## cesium thallium neptunium selenide CsTlNpSe3 [P21/m]
HSE results
theoretical least direct gap: 1.91 eV

## Ge3As2Te6 [R-3m]
HSE results
theoretical least direct gap: 0.53 eV
theoretical band gap with spin-orbit coupling: 0.27 eV

## CsNaIn2I4 [P2/m]
HSE results
theoretical least direct gap: 2.57 eV
theoretical band gap with spin-orbit coupling: 2.45 eV
theoretical least direct gap with spin-orbit coupling: 2.49 eV

## SrSi6N8 [Imm2]
r²SCAN results
theoretical least direct gap: 4.11 eV

## sodium gallium phosphide Na6GaP3 [P-1]
HSE results
theoretical least direct gap: 1.81 eV
theoretical band gap with spin-orbit coupling: 1.80 eV

## GdFeO3-type bismuth manganite
HSE results
theoretical least direct gap: 1.67 eV
theoretical band gap with spin-orbit coupling: 1.63 eV
experimental value: BiMnO3 (monoclinic distorted perovskite, C2/c): band gap 0.9 eV (powder, soft X-ray emission and absorption)

## cesium sodium osmium oxide Cs3NaOs2O9 [P63/mmc]
HSE results
theoretical least direct gap: 0.91 eV

## nickel vanadium sulfide NiV4S8 [P63/mmc]
HSE results
theoretical least direct gap: 1.02 eV

## C-type aluminum metaphosphate
HSE results
theoretical least direct gap: 8.01 eV

## RaHgBr4 [I41/amd]
HSE results
theoretical least direct gap: 3.48 eV
theoretical band gap with spin-orbit coupling: 3.28 eV
theoretical least direct gap with spin-orbit coupling: 3.28 eV

## C2H10Ce2F10N2 [C2/c]
r2SCAN+rVV10 results
theoretical least direct gap: 2.64 eV

## Na3WO4Cl [P4/nmm]
r2SCANh results
theoretical least direct gap: 6.18 eV